Hydrogen
First ionization energy: 1312 kJ/mol

Helium
First ionization energy: 2372 kJ/mol

Lithium
First ionization energy: 520 kJ/mol

Beryllium
First ionization energy: 900 kJ/mol